At the PBEsol level, β-NiAl shows a bulk modulus of 173 GPa. Experiment gives NiAl (Pm-3m) a bulk modulus of 158 GPa.